1. rock-salt CNb, Pt-on-Nb substitution (Pt_Nb), 1 of 27 replaced: EV93 density of states within about 0.4 eV of the Fermi level 0.391 states/eV per atom
2. MoO₄Zn (#2): HSEsol theoretical band gap 5.24 eV; vs lab value: optical gap = 3.96 eV (roughly, as the cut-off of a 2 mm thickness, at an unstated temperature, by optical transmission, on a single crystal)
3. C15 Al₂La: DFT-r2SCAN mean linear thermal expansion at 300 K in the full quasi-harmonic approximation by r2SCAN 12.2 10⁻⁶/K, share of the positive part of the expansion at 300 K that modes with a negative Grüneisen parameter cancel, by r2SCAN 0.00 %
4. BaCeCl₆Li (#163): r²SCAN+U theoretical least direct gap 2.16 eV